DFT results

monoclinic Li2ZnGeO4 (lithium zinc orthogermanate) (space group Pc) / Boltzmann equation in r2SCAN / fractional contribution of intermode tunnelling to κ_ph at T = 300 K from the phonon Boltzmann equation in r2SCAN: 1.69 % / ratio of largest to smallest principal lattice thermal conductivity at 300 K from the phonon Boltzmann equation at the r²SCAN level: 1.23 / lowest principal lattice thermal conductivity at 300 K from the phonon Boltzmann equation with r2SCAN force constants: 12.34 W/(m·K) / average relative linewidth ⟨Γ/ω⟩ at 300 K from the r2SCAN phonon Boltzmann equation: 1.09 % / r2SCAN BTE lattice thermal conductivity at 300 K, averaged over x, y and z: 13.51 W/(m·K) / mean phonon thermal conductivity κ_ph at 300 K and 20 nm grain size calculated with the r2SCAN functional: 3.4 W/(m·K)
monoclinic ordered Cs0.25Rb0.25Na0.5Br (space group P2/m) / r2SCAN+rVV10 / heat of formation: -1.86 eV per atom
BaSrRhO3 (space group C2/m) / DFT-r2SCAN / volume: 16.1 Å³/atom
monoclinic AuGe16F31 (space group Pm) / r2SCAN+rVV10 / net spin moment: 0.00 Bohr magnetons per atom
(101)-oriented tetragonal HgBeSe2 surface (space group I-42d), terminated by half a plane of Se, with Hg beneath, from the bulk band edges / DFT-r2SCAN / conduction band minimum below the vacuum level: 4.85 eV
Mo0.25Rh0.75O2 (space group P42/mnm), substitutionally disordered alloy / r2SCAN+U / site-averaged size of the atomic-sphere spin moment on rhodium: 0.24 μ_B / site-averaged size of the atomic-sphere spin moment on molybdenum: 0.61 μ_B / site-averaged size of the atomic-sphere spin moment on oxygen: 0.08 μ_B
hexagonal He (helium) (space group P63/mmc), at 1.5 GPa / HSE06+BSE / exciton binding energy (lowest direct state): 5.330 eV / lowest bright exciton energy: 16.26 eV / refractive index at 589 nm including excitonic effects: 1.179
triclinic NaLiCO3 (sodium lithium carbonate) (space group P1), (001)-oriented surface, Na-terminated, with Na and O beneath, from the bulk band edges / DFT-HSE06 / conduction band minimum below the vacuum level: -0.90 eV
monoclinic IrWO6 (space group P21/c), at 300 K / DFT-r2SCAN (remark: metallic, and in good metals electrons carry most of the heat; the lattice part leaves out scattering by electrons, so may be too high) / single-grain lattice thermal conductivity κ_l (a axis, 100 nm grain): 10 W/(m·K) / lattice thermal conductivity along the b axis within a single 100 nm grain: 11 W/(m·K) / lattice thermal conductivity along the c axis within a single 100 nm grain: 12 W/(m·K)
Zn3Al9S16 (space group R3m) / DFT-r2SCAN / mean atoms-in-molecules (AIM) basin volume for Zn: 13.3 Å^3 / mean atoms-in-molecules (AIM) basin volume for Al: 4.8 Å^3 / mean atoms-in-molecules (AIM) basin volume for S: 26.2 Å^3
monoclinic Ca3Co2Ge4 (space group C2/m) / DFT-r2SCAN / heat of formation: -0.50 eV per atom
trigonal Rb3Na2HgF9 (space group P-3m1) / DFT-r2SCAN / ρλ figure of merit along the worst transport axis: 223 ×10⁻¹⁶ Ω m² / charge-current spin polarization P_j: -100 %
orthorhombic KCuPuSe3 (space group Cmcm) / r2SCAN+rVV10 shifted to the HSE06 gap / refractive index n_a at 589 nm: 2.61 / real part of the refractive index for E ∥ b at 589 nm: 2.62 / refractive index for 589 nm light polarised parallel to the c-axis: 2.21
melt-quenched amorphous Al-Hf-Si-Zr-O-N (cation ratio Al:Hf:Si:Zr = 48:42:5:5, N/(N+O) = 0.33) / r2SCAN+rVV10 (remark: a learned potential made the glass) / mass density ρ_m: 6.41 g/cm3
MoN (10-10) (P63mc)/HoAs (100) (Fm-3m) stack / r2SCAN+rVV10 / interface separation energy: 1.73 J/m^2 / minimum interfacial distance: 2.30 angstrom
KHS (space group P21/m), -1.2% biaxial strain in the (001) plane / DFT-r2SCAN / static dielectric constant κ: 5.6
orthorhombic C8H5NO4 (space group Pna21) / r2SCAN+rVV10 / mean atoms-in-molecules (AIM) basin volume for C: 9.6 Å^3 / mean atoms-in-molecules (AIM) basin volume for H: 5.6 Å^3 / mean atoms-in-molecules (AIM) basin volume for O: 16.1 Å^3 / mean atoms-in-molecules (AIM) basin volume for N: 7.4 Å^3
Ba7PdAg4 (space group Cm) / DFT-r2SCAN / bulk modulus K: 18 GPa
orthorhombic Sc2S2Te (space group Immm), -1.5% biaxial strain in the (001) plane / GW (G₀W₀@r2SCAN) / theoretical E_gap: 1.98 eV
Ag3Hg2In3Te8 (space group P-4), (110) surface, ending in AgHg2InTe4 over Ag2In2Te4, from the bulk band edges / DFT-HSE06 / surface IP: 5.42 eV
triclinic C23H29O4P (space group P1) / r2SCAN+rVV10 / theoretical E_gap: 4.40 eV
tetragonal ThBi2 (space group P4/nmm) / r2SCAN+rVV10 / bulk modulus K: 72 GPa
tetragonal Mg2NiRh (space group P4/mmm) / DFT-r2SCAN / DOS(E_F): 0.38 per eV per atom
triclinic Mn(O2)F4 (space group P-1) / r2SCAN+rVV10 / heat of formation: -1.81 eV per atom
monoclinic CH7N7O4 (space group Pc), +1.2% biaxial strain in the (001) plane / rVV10 / volume: 9.1 Å³/atom; vs expt.: unstrained CH7N7O4 (Pc): volume = 9.59 Å³/atom (293 K, diffraction)
Ag5SbO4Se (space group P4/nmm) / DFT-r2SCAN / volume: 17.3 Å³/atom
La3Pd2Sn4 (space group C2/m) / DFT-r2SCAN / density of states at the Fermi level with spin-orbit coupling: 0.52 per eV per atom
perovskite LiNiH3 / DFT-r2SCAN (remark: metallic, and in good metals electrons carry most of the heat) / electronic thermal conductivity κ_e at 300 K estimated using the Wiedemann-Franz law: 210 W/(m·K) / bulk/shear modulus ratio: 1.51 / longitudinal elastic wave velocity (v_l): 7.33 km/s / transverse acoustic velocity: 4.35 km/s / average sound velocity: 4.81 km/s / θ_Debye: 762 K / minimum phonon thermal conductivity: 2.5 W/(m·K)
triclinic C22H24O2 (space group P-1) / r2SCAN+rVV10 / mean atoms-in-molecules (AIM) basin volume for C: 9.6 Å^3 / mean atoms-in-molecules (AIM) basin volume for H: 6.6 Å^3 / mean atoms-in-molecules (AIM) basin volume for O: 17.0 Å^3
tetragonal Cs2AgAuCl6 (space group I4/mmm), +2.4% uniaxial strain along [001], other dimensions held / DFT-PBEsol / hole effective mass (harmonic mean over directions): 0.336 mₑ / elastic strain energy: 1.187 meV atom⁻¹ / uniaxial tensile stress (negative in compression): 0.650 GPa
CuAlSi2O6 (space group C2/c) / DFT-r2SCAN / heat of formation: -2.62 eV per atom
trigonal Li2H6PtO6 (space group P-3), -2.25% biaxial strain in the (0001) plane / G0W0+BSE / refractive index at 589 nm including excitonic effects: 1.829